Calculated properties

compound & symmetry & system & method & computed bandgap energy [eV] & experimental value \\
\hline
NH4HPBr3 & P-1 & - & r2SCAN+D4 & 3.5 & - \\
TlKBr2 & P4/mmm & - & hybrid DFT (HSE06) & 3.2 & - \\
Ag2KBN2 & I4/mmm & - & DFT (PBE) & 0.0 & - \\
PbSi & I-4m2 & - & rSCAN & 0.0 & - \\
La4O5Cl2 & R-3m & - & hybrid DFT (HSE06) & 5.3 & - \\
ScCuTe2 & C2/m & - & DFT (r2SCAN) & 0.4 & - \\
GaTlSe2 & I4/mcm & - & DFT (PBE) & 0.6 & GaTlSe2 (C2/c): band gap = 1.93 eV (indirect) \\
TlCl & Cmcm & - & DFT (PBEsol) & 2.1 & TlCl (CsCl structure, Pm-3m): band gap = 3.25 eV (4.2 K, indirect, X6+ to R6-) \\
rosiaite-type PbSb2O6 & - & at 6 gigapascals & LDA (VWN) & 1.8 & PbSb2O6 (P-31m): optical gap = 3.54 eV (taking the edge as indirect, at an unstated temperature, by diffuse reflectance, on a powder) \\
ZrBa2Na2O5 & P4/mmm & - & hybrid DFT (HSE06) & 4.2 & - \\
LuNi2Si2 & I4/mmm & - & DFT (r2SCAN) & 0.0 & - \\
CrSeI & Pmmn & - & hybrid DFT (HSE06) & 0.9 & - \\
Bi2PV3C6 & - & atomically thin sheet & HSEsol & 0.9 & - \\
K5Te3 & I4/m & - & hybrid DFT (HSE06) & 0.8 & - \\
CaSiB2O6 & I4/m & - & DFT (PBE) & 4.8 & - \\
Tl2Pd6Na3 & Pmm2 & - & DFT (r2SCAN) & 0.0 & - \\
CsH & Cmme & - & hybrid DFT (HSE06) & 3.2 & CsH (Fm-3m): band gap = 4.4 eV (at zero pressure) \\
wurtzite Si0.5Ge0.5 & - & +2% [1-100] uniaxial strain & HSE06@PBE & 0.7 & Si0.5Ge0.5 (alloy, amorphous): optical gap = 1.43 eV (film, hydrogenated a-Si,Ge:H, about 50 at.% Ge, magnetron sputtered, Tauc plot) \\
TiC2 & P6/mmm & - & DFT (r2SCAN) & 0.0 & - \\
Cs4NiPdO4 & C2/m & - & r2SCAN+rVV10 & 0.8 & - \\
In2RbSbO6 & C2/m & - & hybrid DFT (HSE06) & 4.0 & - \\
Li5SeS2 & C2/m & - & hybrid DFT (HSE06) & 2.6 & - \\
CaCsPS4 & P21 & - & DFT (PBE) & 2.8 & - \\
AgCa3 & Pm-3m & - & DFT (r2SCAN) & 0.0 & - \\
CuAu-ordered Ga0.5Al0.5As & - & - & HSE06@PBE & 1.8 & - \\
NiBa2H6 & Cmce & - & DD-r2SCANH with spin-orbit coupling & 2.8 & - \\
BaPbHf2O6 & P4/mmm & -4.5% biaxial strain in the (001) plane & DFT (PBEsol) & 3.2 & - \\
Ba2CsAsH2 & P-3m1 & - & hybrid DFT (HSE06) & 1.9 & - \\
ordered Sn1.5Ge0.5SiN4 & Pm & - & GLLB-SC & 2.7 & - \\
PbCdS2 & P3m1 & - & vdW-DF-cx & 1.1 & - \\
InAl2PAs2 & P3m1 & on the lattice of GaAl2PAs2 & SCAN & 1.0 & - \\
ordered MgZr0.5Ti0.5O3 & P4/mmm & - & hybrid DFT (HSE06) & 2.5 & - \\